DFT results

r²SCAN+rVV10 predicts that Ag2S (No. 18) has a calculated smallest direct band-gap energy Eg,dir of 1.20 eV. As measured, Ag2S (P21/c) has a band gap of 1.0 eV (300 K). DFT (r2SCAN) gives Ag3(AsF6)Br2 (C2/m) a calculated smallest direct band-gap energy Eg,dir of 2.04 eV. r²SCAN+U predicts that V2Ga3Y3O12 (No. 15) has a calculated smallest direct band-gap energy Eg,dir of 1.70 eV. r²SCAN+U gives Li4Ni3Fe(PO4)4 (Pm) a calculated smallest direct band-gap energy Eg,dir of 2.59 eV. r²SCAN+rVV10 gives HfFr4Se4 (No. 121) a calculated smallest direct band-gap energy Eg,dir of 2.75 eV, a calculated Eg (with SOC) of 2.64 eV and a calculated SOC-corrected minimum direct gap of 2.74 eV. hybrid DFT (HSE06) predicts that C6H4O4N2·H2O (No. 2) has a calculated smallest direct band-gap energy Eg,dir of 3.87 eV. GW (G0W0 from r²SCAN) predicts that ZnMg3O4 (No. 123) has a calculated smallest direct band-gap energy Eg,dir of 6.53 eV, a spectral weight of the quasiparticle peak at the VBM of 0.79, a QP weight at the CBM of 0.85, a calculated Eg (with SOC) of 5.38 eV and a calculated SOC-corrected minimum direct gap of 6.52 eV. DFT (r2SCAN) predicts that La2Ag2O2TeS (P4mm) has a calculated smallest direct band-gap energy Eg,dir of 1.54 eV and a calculated Eg (with SOC) of 1.37 eV. hybrid DFT (HSE06) gives ReYBa2O6 (No. 225) a calculated smallest direct band-gap energy Eg,dir of 1.32 eV. hybrid DFT (HSE06) predicts that SnHgCa2 (No. 225) has a calculated smallest direct band-gap energy Eg,dir of 0.25 eV, a calculated Eg (with SOC) of 0.05 eV and a calculated SOC-corrected minimum direct gap of 0.11 eV. hybrid DFT (HSE06) gives Mg2Fr3F7 (No. 139) a calculated smallest direct band-gap energy Eg,dir of 7.58 eV, a calculated Eg (with SOC) of 6.78 eV and a calculated SOC-corrected minimum direct gap of 6.80 eV. r²SCAN+rVV10 predicts that ThLi2K2Se4 (No. 12) has a calculated smallest direct band-gap energy Eg,dir of 2.59 eV and a calculated Eg (with SOC) of 2.52 eV. hybrid DFT (HSE06) gives TiLaClF6 (No. 194) a calculated smallest direct band-gap energy Eg,dir of 3.97 eV and a calculated Eg (with SOC) of 3.91 eV. hybrid DFT (HSE06) predicts that Na6ZnSi2 (C2/m) has a calculated smallest direct band-gap energy Eg,dir of 0.42 eV and a calculated Eg (with SOC) of 0.26 eV. hybrid DFT (HSE06) predicts that CdMgTe2 (No. 115) has a calculated smallest direct band-gap energy Eg,dir of 2.37 eV, a calculated Eg (with SOC) of 2.08 eV and a calculated SOC-corrected minimum direct gap of 2.08 eV. hybrid DFT (HSE06) predicts that PdS2Cl6 (No. 2) has a calculated smallest direct band-gap energy Eg,dir of 2.86 eV. hybrid DFT (HSE06) gives Tl2AgNp3S8 (Cm) a calculated smallest direct band-gap energy Eg,dir of 0.65 eV. hybrid DFT (HSE06) gives SnSc2Tl2Se6 (No. 12) a calculated smallest direct band-gap energy Eg,dir of 0.99 eV, a calculated Eg (with SOC) of 0.55 eV and a calculated SOC-corrected minimum direct gap of 0.93 eV. hybrid DFT (HSE06) predicts that RhMgSr2O5 (No. 36) has a calculated smallest direct band-gap energy Eg,dir of 1.61 eV. hybrid DFT (HSE06) predicts that PaSrK2Te4 (No. 10) has a calculated smallest direct band-gap energy Eg,dir of 1.91 eV. hybrid DFT (HSE06) predicts that RbGdZnSe3 (Cmcm) has a calculated smallest direct band-gap energy Eg,dir of 3.03 eV. hybrid DFT (HSE06) gives Ba2PO3N (No. 62) a calculated smallest direct band-gap energy Eg,dir of 4.95 eV and a calculated Eg (with SOC) of 4.95 eV. hybrid DFT (HSE06) predicts that W4Ta3La7O30 (No. 2) has a calculated smallest direct band-gap energy Eg,dir of 4.95 eV, a calculated Eg (with SOC) of 4.85 eV and a calculated SOC-corrected minimum direct gap of 4.87 eV. hybrid DFT (HSE06) predicts that CaSrSeS (No. 160) has a calculated smallest direct band-gap energy Eg,dir of 3.85 eV, a calculated Eg (with SOC) of 2.98 eV and a calculated SOC-corrected minimum direct gap of 3.77 eV. hybrid DFT (HSE06) predicts that BaGeF6 (No. 225) has a calculated smallest direct band-gap energy Eg,dir of 8.67 eV and a calculated Eg (with SOC) of 8.66 eV. r²SCANh predicts that AlFeLi2O4 (No. 20) has a calculated smallest direct band-gap energy Eg,dir of 4.20 eV, a density ρ of 3.06 g/cm^3 and an E_hull (compound itself excluded from the hull) of 43 meV per atom. hybrid DFT (HSE06) predicts that In5As3Se3 (No. 8) has a calculated smallest direct band-gap energy Eg,dir of 1.00 eV and a calculated Eg (with SOC) of 0.89 eV. hybrid DFT (HSE06) predicts that Bi2O2Se (I4/mmm) has a calculated smallest direct band-gap energy Eg,dir of 2.13 eV. hybrid DFT (HSE06) gives LaPoI (Pmmn) a calculated smallest direct band-gap energy Eg,dir of 2.22 eV, a calculated Eg (with SOC) of 1.50 eV and a calculated SOC-corrected minimum direct gap of 1.55 eV. GW (G0W0 from r²SCAN) predicts that spinel Sc2MgSe4 (No. 227) has a calculated smallest direct band-gap energy Eg,dir of 2.78 eV, a spectral weight of the quasiparticle peak at the VBM of 0.77, a QP weight at the CBM of 0.75, a calculated Eg (with SOC) of 2.64 eV and a calculated SOC-corrected minimum direct gap of 2.64 eV. When it is measured, the optical gap is 2.3 eV (a weak edge, below a stronger one near 2.8 eV, at 295 K, from a Tauc plot of absorption, on a powder). hybrid DFT (HSE06) gives In6Ba4O13 (No. 45) a calculated smallest direct band-gap energy Eg,dir of 1.76 eV, a density ρ of 6.64 g/cm^3 and an E_hull (compound itself excluded from the hull) of 36 meV per atom. r²SCAN0 gives stillwellite-type BaBPO5 a calculated smallest direct band-gap energy Eg,dir of 8.76 eV, a density ρ of 4.24 g/cm^3 and an E_hull (compound itself excluded from the hull) of -26 meV per atom.